DFT results

ordered In0.5Al0.5S0.5Te0.5 in Pm, -0.5% (001) biaxial strain / PBEsol / lowest zone-center optical phonon frequency (negative if imaginary) 37.80 cm^-1 / relative permittivity εr (electronic contribution, averaged over directions) 13.68 / n_avg (long-wavelength limit, mean over directions) 3.698
BaCu3O4 in Cmmm, +4.5% axial strain in the [001] direction / CHGNet 0.3.0 (machine-learned potential) / V/N 15.7 Å^3/atom; vs expt.: unstrained BaCu3O4 (Cmmm): volume = 14.97 Å³/atom (diffraction)
TlAg6O8(NO3) in Fmm2 / r2SCAN / E_form -0.29 eV atom⁻¹
cubic SrTiO3(110)/cubic Si(110) heterostructure, fit 3 / r²SCAN+rVV10 with HSE06 band edges / barrier height for holes going from the film to the substrate -2.54 eV / barrier height for electrons going from the substrate to the film -0.321 eV; vs expt.: the interface of Si with SrTiO3: valence band offset = 2 eV (Si's edge is the higher, film, epitaxial SrTiO3 on n-type Si(001), XPS), conduction band offset = 0 eV (in size, photoemission)
AgCd2GaSe4 in I-42m, Ag-on-Cd antisite defect (Ag_Cd) / HSE06 / (0/−) defect level above the top of the valence band 0.32 eV / (0/−) defect level below the bottom of the conduction band 1.12 eV
Y3Si5/Ga2AsP(001) / r2SCAN / interfacial energy -0.15 J/m^2
CdHgZn2Se4 in P-42m, on the lattice of CdHgZn2S4 / evGW0@r²SCAN / calculated direct band gap 1.720 eV
ZrGe2S5Te in Cm / HSE06 (remark: doubtful: it includes the strain energy of another functional's geometry) / E_form -0.59 eV atom⁻¹
cubic Laves phase LaPt2 / PBEsol + SOC / transition temperature Tc calculated with μ* set to 0.10 0.00 K / transition temperature Tc calculated with μ* set to 0.16 0.00 K
cubic MnS(100)/anti-Ruddlesden-Popper Ca4P2O(001) heterostructure / r²SCAN+rVV10 with HSE06 band edges / barrier height for holes going from the film to the substrate -0.43 eV / barrier height for electrons going from the substrate to the film 0.35 eV
Rb2MnCl6 in Fm-3m / r²SCAN+U+rVV10 / effective mass of electrons 1.30 m0
MnCo2 in Fd-3m / r2SCAN / electronic DOS in a window of about ±0.4 eV centered on the Fermi energy 0.737 states/eV per atom / spin polarization P close to the Fermi level -62.54 % / max. atomic spin moment ms 3.710 Bohr magnetons
Ru9Ir in P-6m2 / LDA (remark: doubtful: the average over energy may be far from the value at the Fermi level itself, and can even change the other way) / electronic DOS in a window of about ±0.4 eV centered on the Fermi energy 0.826 states/eV per atom
KTl3F6 in P21/c / r2SCAN / energy above the hull (EAH) 7 meV atom⁻¹ / cohesive energy Ec 3.45 eV atom⁻¹ / mass density 6.55 g/cm³ / DFT+SOC formation energy -2.159 eV atom⁻¹
KCuTe in P6_3/mmc, 300 K / r²SCAN+rVV10 / κL ∥ a (within one 100 nm grain) 2.8 W/m·K / b-axis lattice thermal conductivity of a single 100 nm grain 2.8 W/m·K / intragranular κ_lat along the c axis (grain size 100 nm) 0.83 W/m·K
a-Al25Hf12.5O62.5, As substituting for Hf (As_Hf) / HSE06 (remark: this method missed its lab check; a learned potential made the glass) / standard deviation of the vertical +1 → 0 trap level above the valence band edge, taken over sites 0.44 eV / standard deviation of the vertical 0 → +1 trap level above the valence band edge, taken over sites 0.35 eV / standard deviation of the vertical 0 → -1 trap level above the valence band edge, taken over sites 0.29 eV / standard deviation of the vertical -1 → 0 trap level above the valence band edge, taken over sites 0.33 eV